r²SCAN gives In₃IrSr₃ [C2/m, monoclinic] a mean Bader basin volume (Sr) of 22.2 Å³, a mean Bader basin volume (Ir) of 33.0 Å³ and a mean Bader basin volume (In) of 38.6 Å³. r2SCAN+U and HSE06 gives CoLu₂O₁₄S₂Te₂ [P-1, triclinic] a static permittivity of 8.2. r²SCAN predicts that Mg₃Rh₂Sr₂ [C2/m, monoclinic] has an elastic constant (C46) of 0.4 GPa. r²SCAN gives CoFeN₄Sr₄ [Amm2, orthorhombic] a density of 4.85 g/cm³, an energy above competing phases of 85 meV/atom and a cohesive energy of 4.23 eV/atom. PET-OMat-S (machine-learned potential) predicts that B₄C₄LaLu [P4/m, tetragonal] has a volume of 10.7 Å³/atom. r2SCAN+rVV10 gives Br₃LiMg [C2/m, monoclinic] a mean Bader charge (Li) of 0.91 e, a mean Bader charge (Mg) of 1.72 e and a mean Bader charge (Br) of -0.88 e. r²SCAN gives LaScMgSn2 [I-4m2] a mean interband ε2 from 800 to 2500 nm of 27. HSE gives the point defect Mg_{Li} in AlH₆K₂Li [R-3m, rhombohedral] a transition level above valence band (+1/0) of 3.59 eV and a transition level below conduction band (+1/0) of 0.10 eV. r²SCAN gives CuLa₂Sn₃ [Fmmm, orthorhombic] an absorption of a small sphere in water (400 to 700 nm) of 15 μm²/μm³ and an absorption of a small sphere in water (700 to 1350 nm) of 4.5 μm²/μm³. r²SCAN predicts that the (001) trivanadium heptoxide surface [C2/c, monoclinic] (a different cut) (remark: may be polar) has a surface energy of 1.06 J/m2. r2SCAN+U+rVV10 gives Br₆CsTlW [P-31c, trigonal] an energy above hull of 118 meV/atom and a density of 4.69 g/cm³. r2SCAN+rVV10 shifted to the HSE06 gap gives Ba₃CaS₉U₂ [P-3m1, trigonal] a refractive index at long wavelengths of 2.47, an electronic permittivity of 6.10, a refractive index at 589 nm of 2.79, a birefringence at long wavelengths of 0.004, a birefringence at 589 nm of 0.052 and an onset of direct absorption at 1 per μm of 2.35 eV. HSE predicts that ferroelectric lithium tantalate [R3c, rhombohedral] has a calculated band gap of 5.31 eV. Experiment gives LiTaO3 (R3c) a band gap of 4.53 eV (powder, diffuse reflectance). r²SCAN gives CoFe₆Rh [P4/mmm, tetragonal] a log moment slope with log volume of 0.39 and a hydrostatic bulk modulus of 201 GPa. r²SCAN gives BaYGa [P4/nmm] a net moment of 0.00 μB/atom. r²SCAN predicts that the (01-11) Ba₅Nb₄O₁₅ surface [P-3m1, trigonal] (BaO-terminated, with Ba beneath and, on the other side, Ba-terminated, with O beneath) has a mean surface energy of 0.94 J/m², a filled surface states above valence top of 0.34 eV and a mean tensile surface stress averaged over directions of 1.1 N/m.